DFT results

A sheet of SnBiSbTe$_4$ (two monolayers stacked with a 180° twist, tellurium above deeper-lying tellurium) was studied in rev-vdW-DF2, where its computed direct band gap equals 0.494 eV. Within DFT-PBEsol, boron nitride (BN) (F-43m) (at p = 6 GPa) is found to have a computed direct band gap of 8.871 eV. In experiments on BN (hexagonal (h-BN), P63/mmc), the smallest direct gap is 6.4 eV (film, 300 K, photocurrent spectroscopy). Within GW (G0W0 from PBE), HfGeSi2O8 (C2/m) is found to have a computed direct band gap of 5.429 eV. A (11-20) slab of CdHgSSe (R3m) (8.6 Å thin film) was studied in DFT-PBE, where its computed direct band gap equals 1.015 eV. NaInSe2 (R-3m) (-3.6% biaxial strain in the (0001) plane, other dimensions held) was studied in HSE06@PBE, where its computed direct band gap equals 2.105 eV. Within HSE06+D3(BJ)-ATM, HfZrTi$_2$O$_8$ (Pmm2) (+1.2% uniaxial deformation along [001]) is found to have a computed direct band gap of 3.772 eV. Within DFT-PBEsol, zinc selenide (ZnSe) is found to have a computed direct band gap of 1.232 eV. As measured, it has a band gap of 2.71 eV (direct). Within PBE0, Ge3Si (P-4m2) (+3% biaxial strain in the (001) plane) is found to have a computed direct band gap of 1.351 eV. anti-CdCl2-type cesium oxide (at p = 3 GPa) was studied in mBJ, where its computed direct band gap equals 3.464 eV. Experimentally, Cs2O (R-3m) at ambient pressure has a smallest direct gap of 2.2 eV (powder, 4.2 K, optical absorption). rock-salt NaCl (Fm-3m) (at 6 GPa) was studied in DFT (r2SCAN), where its computed direct band gap equals 6.759 eV. When NaCl (Fm-3m) at ambient pressure is measured, the band gap is 8.97 eV. hexagonal-diamond germanium (at p = 3 GPa) was studied in hybrid DFT (HSE06), where its computed direct band gap equals 0.409 eV. Within LDA (VWN), antifluorite beryllium carbide is found to have a computed direct band gap of 4.046 eV. Within PBE0@PBE, a sheet of WMoS4 (Cm) (1 layer) is found to have a computed direct band gap of 3.065 eV. Experimentally, bulk Mo0.5W0.5S2 (alloy, P63/mmc) has a smallest direct gap of 1.86 eV (300 K, A exciton transition energy, exciton binding not added). Within DFT-PBE, Pb$_4$SnSeTe$_4$ (Imm2) (+1.2% uniaxial deformation along [001]) is found to have a computed direct band gap of 0.469 eV. berndtite (tin disulfide) (P-3m1) (-1.5% uniaxial deformation along [1-100]) was studied in GW (G0W0 from PBE), where its computed direct band gap equals 2.627 eV. Experimentally, unstrained SnS2 (CdI2 type, P-3m1) has a smallest direct gap of 2.88 eV (single crystal, forbidden direct transitions, optical absorption). K4CdP2 (R-3m) (+3% uniaxial strain along [0001]) was studied in DFT (LDA), where its computed direct band gap equals 0.885 eV. ScAlN$_2$ (P-4m2) ((100) in-plane biaxial strain of +1.5%) was studied in DFT (LDA), where its computed direct band gap equals 2.821 eV. antifluorite sodium telluride (-2% uniaxial deformation along [001]) was studied in DFT-PBEsol, where its computed direct band gap equals 1.994 eV. Within HSE06@PBE, dolomite CaMgC$_2$O$_6$ (at p = 3 GPa) is found to have a computed direct band gap of 7.754 eV. Within HSE06@PBE, CuAu-ordered InGaP$_2$ ((001) in-plane biaxial strain of -2%) is found to have a computed direct band gap of 1.833 eV. In experiments on unstrained Ga0.5In0.5P (alloy, F-43m), the band gap is 1.9 eV (298 K, direct, random alloy (disordered Ga/In)). ScAl$_2$N$_3$ (P3m1) (ε = +3% along [0001], all other strain components zero) was studied in PBE0, where its computed direct band gap equals 5.034 eV. Within DFT-PBEsol, MgGeN2 (R-3m) (+1.5% biaxial strain in the (0001) plane) is found to have a computed direct band gap of 2.649 eV. As measured, MgGeN2 (Pna21) has a band gap of 4.28 eV (film, optical transmittance). Within HSE06@PBE, alpha-LiFeO2-type lithium indium oxide is found to have a computed direct band gap of 4.116 eV. cadmium telluride (CdTe) (at p = 6 GPa) was studied in PW91, where its computed direct band gap equals 1.045 eV. When CdTe (zinc blende, F-43m) at ambient pressure is measured, the band gap is 1.5 eV.